In experiments on Cu2GaAlTe4 (alloy, I-42d), the band gap is 1.42 eV (nanostructure). With hybrid DFT (HSE06), we obtain for Cu₂GaAlTe₄ (space group #121) a theoretical least direct gap of 1.17 eV.

Calculations on BeAs₂O₆ (space group #5) with DFT (r2SCAN) yield a density of 3.88 g/cm³, an energy above competing phases of -4 meV/atom and a cohesive energy of 4.59 eV/atom.

With DFT (r2SCAN), we obtain for LiAuGa (space group #189) a density of 9.43 g/cm³, a cohesive energy of 3.07 eV/atom and a states at Fermi level of 0.27 per eV per atom.

With DFT (LDA), we obtain for B₂NP (space group #115) an elastic constant C13 of 123.9 GPa, an elastic constant C33 of 525.0 GPa, an elastic constant C44 of 258.7 GPa, a Poisson's ratio (Hill average) of 0.148, a Vickers hardness (empirical estimate) of 33.62 GPa and a longitudinal speed of sound in a polycrystal of 12.82 km/s.

Calculations on YbBr₂ (space group #60) with Boltzmann equation in r²SCAN+rVV10 yield a mean lattice thermal conductivity at 300 K by the Boltzmann equation in r2SCAN of 0.82 W/(m K).

Calculations on TaNSe (space group #166) with r²SCAN+rVV10 yield an exfoliation energy of 20.3 meV/Å².

With DFT-PBEsol, we obtain for fluorite-type SrCl₂ (space group #225) (uniaxially strained by -3% along [111]) an energy relative to the unstrained cell of 2.397 meV/atom and a uniaxial stress, positive in tension of -0.895 GPa.

With DFT (r2SCAN), we obtain for Ag₃VO₄ (space group #5) (spin-paired calculation) a density of 6.17 g/cm³ and a cohesive energy of 4.29 eV/atom.

Calculations on ScInN₂ (space group #156) with r²SCAN+SOC yield a theoretical band gap of 1.9 eV.

As measured, unstrained GaP0.5As0.5 (alloy, F-43m) has a band gap of 2.05 eV. With HSE06@PBE, we obtain for Ga₂PAs (space group #31) (+1% biaxial strain parallel to (001)) a theoretical band gap of 1.8 eV.

With r²SCAN+rVV10, we obtain for RbNaLu₂O₄ (space group #166) a density of 7.47 g/cm³, an energy above competing phases of 6 meV/atom and a cohesive energy of 5.85 eV/atom.

With DFT-PBEsol, we obtain for Ga₃PAs₂ (space group #186) (-0.8% biaxial strain parallel to (101̄0)) a hole mass (harmonic mean over directions) of 0.143 m_e, an energy relative to the unstrained cell of 1.693 meV/atom and a mean in-plane stress, positive in tension of -1.354 GPa.

With PW91, we obtain for MgZnO₂ (space group #115) (+0.8% biaxial strain parallel to (100)) an electron effective mass of 0.25 m_e.

With a thermal average over PBEsol's bands (fitted to HSE06's, with spin-orbit coupling), we obtain for ZnBe₂S₃ (space group #44) (carriers: holes) a holes' conductivity mass on HSE06's bands of 0.758 mₑ.

Calculations on Li₃Cu (space group #221) with DFT-PBEsol (remark: without LO-TO splitting) yield a highest zone-center phonon of 430 cm-1.

With r²SCAN+rVV10, we obtain for NaTh2N3 (space group Immm) a static dielectric constant of 45.

With PET-OMat, anharmonic (SCPH), on a structure that the potential relaxed and DFT didn't, we obtain for LaRhSeO₆ (space group #149) (temperature: 300) a lowest static frequency in the superlattice at 300 K by SCPH in a learned potential of 45 cm⁻¹, a static frequency of the softest mode that doubles the cell at 300 K by SCPH in a learned potential of 45 cm⁻¹, a static frequency of the lowest optical mode at Γ, if it's polar, at 300 K by SCPH in a learned potential of 111 cm⁻¹, an anharmonicity σ at 300 K by SCPH in a learned potential of 0.22, a vibrational free energy at 300 K by SCPH in a learned potential of 36.3 meV per atom and a temperature from which it is stable by SCPH in a learned potential of 0.0 K.

Calculations on PdPb₃ (space group #64) with DFT (r2SCAN) yield a density of 11.54 g/cm³, an energy above competing phases of -1 meV/atom, a cohesive energy of 3.31 eV/atom and a states at Fermi level of 0.43 per eV per atom.

Calculations on Be₂Ge (space group #225) with DFT-PBE yield a volume of 13 Å³/atom.

When VB2 (P6/mmm) is measured, the Debye temperature is 880 K. Calculations on hexagonal VB₂ with DFT-PBEsol yield an elastic Debye temperature of 1168 K.

With r²SCAN+U, we obtain for CuFe4VO8 (space group C2/m) a formation energy of -1.7 eV/atom.

With HSE (33% exact exchange) defect energies with mass action, we obtain for CuInSe₂ (dopant: Zn, doping density: 10^15/cm³, growth: 350 °C at anion share 1 and Cu share 0.86) a log10 of the holes per cm³ of 17.78, a log10 of the compensating charge per cm³ of 13.12 and a supersaturation of -0.739 eV.

As measured, Te (P3221) has a band gap of 0.34 eV (300 K). Calculations on trigonal Te with DFT-PBE yield a theoretical smallest direct gap of 0.177 eV.

Calculations on Rh₂InPb (space group #225) with DFT (r2SCAN) yield a density of 12.43 g/cm³, an energy above competing phases of 152 meV/atom, a cohesive energy of 4.20 eV/atom and a states at Fermi level of 0.60 per eV per atom.